Simulation summary

r2SCAN+rVV10 gives rhombohedral NiS(02-21)/1T-PtTe2(0001) an ideal work of separation (W_sep) of 0.75 J m-2, a shortest film–substrate distance of 2.43 angstrom and a work function of NiS minus that of PtTe2 of 0.84 eV.

r2SCAN on a learned potential's paths gives migration of the O vacancy in fergusonite lutetium orthoniobate (ion charge: -2, path: the easiest) a migration energy of 0.55 eV.

r2SCAN+rVV10 with HSE06 band edges gives SiO2(101) [I-42d] on an α-GaF3(0001) substrate, coincidence cell 3 an Ev(SiO2) - Ev(GaF3) of 1.61 eV and an Ec(SiO2) - Ec(GaF3) of 1.68 eV.

r2SCAN+rVV10 gives Ac4SiS3 in I4/mmm a distance between the nearest actinium and silicon atoms of 3.09 angstrom and a distance between the nearest actinium and sulfur atoms of 3.10 angstrom.

DFT-r2SCAN predicts that Co16Nb6Si7 in Fm-3m has a net magnetization of 0.00 μB per atom.

DFT-r2SCAN predicts that Ni2Th in P6/mmm has a density of states at the Fermi energy including spin-orbit interaction of 1.10 per eV per atom.

DFT-r2SCAN predicts that InHg2CuTe4 in Cm ((010) biaxial strain, ε∥ = +3.6%, ε⊥ = 0) (remark: without LO-TO splitting) has a maximum zone-center phonon frequency (no LO-TO splitting) of 151 cm⁻¹.

When Cu3SbSe4 (I-42m) is measured, the band gap is 0.31 eV (298 K). vdW-DF2 predicts that famatinite-type Cu3SbSe4 has a computed band gap Eg of 0.00 eV.

DFT-r2SCAN predicts that Fe5NbHf2B2 in P4/mbm has a per-atom electron population of the occupied Hf(5d) states of 3.1, an occupied Hf 5d band center relative to the Fermi level of -2.71 eV, a per-atom electron population of the occupied Nb(4d) states of 4.2, an occupied Nb 4d band center relative to the Fermi level of -2.79 eV, a per-atom electron population of the occupied Fe(3d) states of 6.9 and an occupied Fe 3d band center relative to the Fermi level of -1.92 eV.

DFT-r2SCAN predicts that YSb on InP(110) has an areal energy density of the interface of -0.412 J m-2.

r2SCAN+rVV10 with HSE06 band edges predicts that Si(Sb) in Ag3SbSe2S2 in C2 (remark: further charges may be stable) has a number of unpaired electrons in the 0 charge state of 1 and a number of unpaired electrons in the -1 charge state of 0.00.

DFT-HSE06 gives I-42d ZnSnP2(100) on I-42d CdSnP2(100), fit 2 (remark: not checked against measurements) an Ev(ZnSnP2) - Ev(CdSnP2) of 0.04 eV and an Ec(ZnSnP2) - Ec(CdSnP2) of 0.56 eV.

r2SCAN+rVV10 predicts that Ag6RaCl8 in R-3 has an E_hull of 42 meV atom⁻¹, a cohesive energy of 3.17 eV atom⁻¹, a crystallographic density Dx of 5.15 g/cm3 and a spin-orbit-corrected formation energy per atom of -1.087 eV atom⁻¹.

DFT-r2SCAN predicts that Al6AgCuNi4 in C2/m has a lowest zone-center optical phonon frequency (negative if imaginary) of 71.46 cm⁻¹.

r2SCAN+rVV10 predicts that AgSbH2Cl8 in C2/m has a VBM-referenced center of mass of the occupied H 1s partial DOS of -6.02 eV, a per-atom electron population of the occupied Cl(3p) states of 5.4 and a VBM-referenced center of mass of the occupied Cl 3p partial DOS of -2.82 eV.

When RbC8 (Fddd) is measured, the Debye temperature is 361.9 K (calorimetric, low-temperature calorimetry). r2SCAN+rVV10 predicts that rubidium-intercalated graphite (RbC8) has a longitudinal sound speed cl of 9.05 km/s, a shear sound velocity of 5.44 km/s and a Debye temperature (ΘD) of 370 K.

r2SCAN+U predicts that PdCrF6 in R-3 has a Pugh ratio (K/G) of 1.51, a longitudinal wave speed cL of 4.50 km/s, a transverse speed of sound of 2.67 km/s, a vm of 2.96 km/s, a Debye temperature (ΘD) of 385 K and a κph,min of 1.0 W/(m K).

r2SCAN+rVV10 predicts that VTeSe4 in P-1 has a vanadium 3d density of states at the Fermi energy per eV per vanadium atom of 0.27, a tellurium 5s density of states at the Fermi energy per eV per tellurium atom of 0.005, a tellurium 5p density of states at the Fermi energy per eV per tellurium atom of 0.41 and a selenium 4p density of states at the Fermi energy per eV per selenium atom of 0.13.

DFT-r2SCAN gives RhRuMgSb in F-43m an optical reflectivity R at 450 nm of 40 %, an optical reflectivity R at 550 nm of 52 %, an optical reflectivity R at 633 nm of 51 % and an optical reflectivity R at 650 nm of 51 %.

DFT-HSE06 gives silver tetrathioarsenate in Pmn21 (pressurized to 0.5 GPa) a computed band gap Eg of 1.73 eV.

DFT-r2SCAN predicts that AgPt2Rh in P4/mmm has an abs. cross section per particle volume (small sphere in water, 400–700 nm) of 13 μm²/μm³ and an abs. cross section per particle volume (small sphere in water, 700–1350 nm) of 2.8 μm²/μm³.

DFT-r2SCAN gives ZnCu2Sr in Pmmn a strontium 4d density of states at the Fermi energy per eV per strontium atom of 0.66, a copper 3d density of states at the Fermi energy per eV per copper atom of 0.090 and a zinc 3d density of states at the Fermi energy per eV per zinc atom of 0.010.

r2SCAN+rVV10 predicts that La2CoSb3 in P4mm has a formation energy per atom of -0.96 eV atom⁻¹.

PBEsol+DMFT predicts that CsCl-type iron monoaluminide (uniaxial ε_[110] = +2%, ε⊥ = 0) has a maximum long-time d-shell magnetic moment in the paramagnetic phase of 0.625 μB, a highest instantaneous on-site magnetic moment of the d electrons of 1.749 μB and a mass enhancement m*/m of 1.788.

DFT-r2SCAN gives Cu4U2As5 in I4/mmm an abs(m_spin) on U (SOC) of 2.07 μB.

DFT-r2SCAN gives SnGaSr in P63/mmc an electron–phonon coupling constant λ of 0.25, a relative contribution of the three lowest phonon branches to λ of 50 %, a SC transition temperature (Tc) of 0.00 K, a superconducting critical temperature Tc (anisotropic calculation) of 0.00 K, a renormalized Sommerfeld coefficient γ0(1 + λep) of 1.4 mJ/(K² mol of formula units) and a D(EF) including both spins of 0.16 per eV per atom.

SevenNet-l3i5+D3(BJ) (machine-learned potential) gives Si20H46N2O2Zn2 in P-1 (remark: doubtful: it relaxed to a cell whose proportions differ from the given one's by over 8%) a formation energy per atom of -0.07 eV atom⁻¹.

DFT-r2SCAN predicts that ZnAuAgZr in F-43m has a L* of 72, an a* value of -2, a b* value of 5 and a CIELAB chroma C* of 6.

In the lab, ZnTe (P63mc) shows a band gap of 2.3 eV (nanostructure, micro-photoluminescence of single nanowires at room temperature). N12 predicts that wurtzite zinc telluride ((10-10) biaxial strain, ε∥ = -2.4%, ε⊥ = 0) has a computed band gap Eg of 1.55 eV.

DFT-r2SCAN predicts that Cs2GeP4O13 in P-1 has a mean atoms-in-molecules (AIM) charge on Cs of 0.92 e, a mean atoms-in-molecules (AIM) charge on Ge of 2.69 e, a mean atoms-in-molecules (AIM) charge on P of 3.87 e and a mean atoms-in-molecules (AIM) charge on O of -1.54 e.

DFT-r2SCAN predicts that ZnAu6Sb in P4/mmm has a per-atom electron population of the occupied Au(5d) states of 9.8, an occupied Au 5d band center relative to the Fermi level of -4.53 eV, a per-atom electron population of the occupied Zn(3d) states of 10, an occupied Zn 3d band center relative to the Fermi level of -7.80 eV, a per-atom electron population of the occupied Sb(5s) states of 1.9 and an occupied Sb 5s band center relative to the Fermi level of -9.33 eV.

r2SCAN+rVV10 predicts that a-Zn-W-Ge-O (cation ratio Zn:W:Ge = 62:20:18) (remark: a learned potential made the glass) has a high-frequency dielectric constant of 3.77 and a static relative permittivity of 12.4.